Calculated properties

Q: What does DFT-PBEsol give for CsO (space group Immm) (under biaxial strain of +1.2% in the (001) plane)?
A: The theoretical lowest direct band-gap energy E_dir is 1.734 eV.

Task: estimate the HSE06@PBE result for AlB2N2P (space group I-4m2).
Answer: theoretical lowest direct band-gap energy E_dir 2.170 eV

Q: What does hybrid DFT (HSE06) give for WSTe (space group R3m)?
A: The theoretical lowest direct band-gap energy E_dir is 2.139 eV.

Task: estimate the LDA (VWN) result for antifluorite Mg2Ge (at 4.5 GPa) (remark: doubtful: the gap is so narrow that the bands may be crossed or inverted).
Answer: theoretical lowest direct band-gap energy E_dir 1.389 eV
As measured, Mg2Ge (Fm-3m) at ambient pressure has a smallest direct gap of 1.64 eV.

Q: What does GLLB-SC give for wurtzite ZnS (space group P63mc) (under biaxial strain of +2% in the (0001) plane)?
A: The theoretical lowest direct band-gap energy E_dir is 3.684 eV.
As measured, unstrained ZnS (2H, P63mc) has a band gap of 3.91 eV (2 K, gap at Gamma).

Q: What does DFT-PBE give for Sn2HfZrO6 (space group P4/mmm)?
A: The theoretical lowest direct band-gap energy E_dir is 1.765 eV.

Q: What does GW (G0W0@LDA) give for perovskite CsCaF3?
A: The theoretical lowest direct band-gap energy E_dir is 10.57 eV.

Q: What does GW (G0W0@PBE) give for cubic SrCl2 (uniaxially strained by -4.5% along [111])?
A: The theoretical lowest direct band-gap energy E_dir is 8.026 eV.
As measured, unstrained SrCl2 (Fm-3m) has a band gap of 7.5 eV (Cl K and L2).

Q: What does hybrid DFT (HSE06) give for CaF2 (space group Fm-3m)?
A: The theoretical lowest direct band-gap energy E_dir is 9.757 eV.
Experiment gives it a smallest direct gap of 12.1 eV (far-UV reflectance).

Q: What does revPBE give for hexagonal CdSe (at 1 GPa)?
A: The theoretical lowest direct band-gap energy E_dir is 0.662 eV.
Experiment gives CdSe (P63mc) at ambient pressure a band gap of 1.7 eV (300 K).

Task: estimate the DFT (LDA) result for delafossite CuGaO2 (uniaxially strained by +2.4% along [0001]).
Answer: theoretical lowest direct band-gap energy E_dir 1.589 eV
Experiment gives unstrained CuGaO2 (Pna21) a band gap of 1.47 eV (powder, diffuse reflectance absorption edge).

Q: What does DFT-PBEsol give for 2H-AlN (under biaxial strain of +1% in the (0001) plane, other dimensions fixed)?
A: The theoretical lowest direct band-gap energy E_dir is 3.856 eV.
When unstrained AlN (wurtzite, P63mc) is measured, the band gap is 6.23 eV (direct).

Task: estimate the DFT-PBE result for ZrSiO4 (space group I-4m2) (on the lattice of ZrTiO4).
Answer: theoretical lowest direct band-gap energy E_dir 3.378 eV

Task: estimate the GLLB-SC result for B1 RbF.
Answer: theoretical lowest direct band-gap energy E_dir 11.37 eV
Measurements on it find a band gap of 10.3 eV.

Task: estimate the HSE06@PBE result for GaAl4Sb5 (space group Imm2) (+0.75% biaxial strain in the (100) plane) (remark: doubtful: the k-mesh, or the interpolation on it, may be too coarse).
Answer: theoretical lowest direct band-gap energy E_dir 1.691 eV
Experiment gives Al0.8Ga0.2Sb (alloy, F-43m) a band gap of 1.49 eV (300 K, cast ingot, p-type 8.6e17 to 2.8e18 cm-3, optical).

Task: estimate the HSEsol result for Sc3GaN4 (space group R-3m) (with the lattice vectors of Sc3InN4).
Answer: theoretical lowest direct band-gap energy E_dir 2.704 eV

Task: estimate the rev-vdW-DF2 result for In2GaAl3P2N4 (space group P1) (under biaxial strain of +3.6% in the (001) plane, other dimensions fixed).
Answer: theoretical lowest direct band-gap energy E_dir 0.899 eV

Q: What does DFT (LDA) give for rocksalt NaBr (at 1.5 GPa)?
A: The theoretical lowest direct band-gap energy E_dir is 4.052 eV.
In experiments on NaBr (Fm-3m) at ambient pressure, the band gap is 7.1 eV.

Task: estimate the GW (G0W0@LDA) result for rutile HfO2 (space group P42/mnm) (uniaxially strained by +3% along [110]).
Answer: theoretical lowest direct band-gap energy E_dir 5.761 eV
In experiments on unstrained HfO2 (phase not stated), the smallest direct gap is 5.9 eV.

Q: What does DFT (LDA) give for a sheet of SnSe2?
A: The theoretical lowest direct band-gap energy E_dir is 1.032 eV.

Task: estimate the PBE0 result for NaNbO3 (space group R3m).
Answer: theoretical lowest direct band-gap energy E_dir 5.576 eV
Experiment gives NaNbO3 (Pbcm) a smallest direct gap of 4.45 eV (295 K, spectroscopic ellipsometry).

Task: estimate the PBE0@PBE result for Zn2SeTe (space group P-4m2).
Answer: theoretical lowest direct band-gap energy E_dir 2.599 eV
In experiments on ZnSe0.5Te0.5 (alloy, F-43m), the band gap is 2.3 eV.

Task: estimate the hybrid DFT (HSE06) result for ScPdSb (space group F-43m) (with the lattice vectors of ScNiSb).
Answer: theoretical lowest direct band-gap energy E_dir 1.866 eV

Task: estimate the GW (G0W0@LDA) result for SiGe (space group P-6m2).
Answer: theoretical lowest direct band-gap energy E_dir 0.894 eV